AlVO3 (space group P-1); HSE06; calculated minimum direct band gap: 2.99 eV
Nb₂SrO₄ (space group Pbcm, no. 57); GW (G0W0@r2SCAN); calculated minimum direct band gap: 2.18 eV; QP weight at the VBM: 0.75; spectral weight of the quasiparticle peak at the CBM: 0.79; calculated SOC-corrected band gap: 1.85 eV; calculated smallest direct gap including spin–orbit coupling (SOC): 2.18 eV
TaEu₂LaO₆ (space group C2/m, no. 12); HSE06; calculated minimum direct band gap: 2.01 eV
LiScC (space group F-43m); HSE06; calculated minimum direct band gap: 1.71 eV; calculated SOC-corrected band gap: 1.70 eV
lithium molybdate (Li₂MoO₄) (space group R3̄, no. 148); PBE+U; calculated minimum direct band gap: 4.44 eV
copper aluminum oxide (CuAlO₂) (space group I4̄m2, no. 119); HSE06; calculated minimum direct band gap: 4.45 eV
Sr2Zn2P3 (space group C2/m); GW (G0W0@r2SCAN); calculated minimum direct band gap: 1.08 eV; QP weight at the VBM: 0.76; spectral weight of the quasiparticle peak at the CBM: 0.78; calculated SOC-corrected band gap: 1.04 eV; calculated smallest direct gap including spin–orbit coupling (SOC): 1.08 eV
MoTmO₄ (space group C2/c, no. 15); HSE06 (remark: 4f levels left out); calculated minimum direct band gap: 1.57 eV
K2AgAuS2 (space group C2/m); r2SCANh; calculated minimum direct band gap: 3.10 eV; calculated SOC-corrected band gap: 2.78 eV; mass density: 3.71 g/cm3; energy relative to competing phases: 16 meV/atom
Ge₃O₄ (space group Pbam, no. 55); HSE06; calculated minimum direct band gap: 2.37 eV; calculated SOC-corrected band gap: 2.33 eV
PuNdRb₂Te₄ (space group P2/m, no. 10); r2SCAN+rVV10 (remark: 4f levels left out); calculated minimum direct band gap: 0.95 eV
Mg₃CaGeN₄ (space group Cm, no. 8); r²SCAN; calculated minimum direct band gap: 1.63 eV
CaSr₃N₂I₂ (space group Cm, no. 8); HSE06; calculated minimum direct band gap: 2.97 eV; calculated SOC-corrected band gap: 2.96 eV; calculated smallest direct gap including spin–orbit coupling (SOC): 2.96 eV
C₂₄H₁₂B₂N₄S₄ (space group P1̄, no. 2); HSE06; calculated minimum direct band gap: 1.22 eV; calculated SOC-corrected band gap: 1.21 eV
C₉H₇ClN₂S₂ (space group P2₁, no. 4); HSE06; calculated minimum direct band gap: 2.49 eV; calculated SOC-corrected band gap: 2.47 eV
TiGdNaO₄ (space group P4/nmm, no. 129); HSE06; calculated minimum direct band gap: 4.24 eV
LaSr₃P₃ (space group P2₁3, no. 198); r2SCAN+rVV10; calculated minimum direct band gap: 1.50 eV
HgWI6 (space group P-1); HSE06+D3; calculated minimum direct band gap: 1.49 eV; mass density: 6.38 g/cm3
MgGeAsP (space group I212121); HSE06; calculated minimum direct band gap: 1.94 eV
α-zirconium nitride chloride (space group Pmmn, no. 59); r²SCAN; calculated minimum direct band gap: 2.23 eV; vs expt.: ZrNCl (R-3m): smallest direct gap 3.4 eV (at an unstated temperature, by optical absorption)
FeNiS₄ (space group P2₁/c, no. 14); r²SCAN; calculated minimum direct band gap: 0.89 eV
InHoSe₂ (space group R3̄m, no. 166); HSE06 (remark: 4f levels left out); calculated minimum direct band gap: 2.04 eV
TiCr₂Li₃O₆ (space group P1̄, no. 2); HSE06; calculated minimum direct band gap: 2.24 eV
UAg₂CeO₂Te₂ (space group P4mm, no. 99); HSE06; calculated minimum direct band gap: 0.96 eV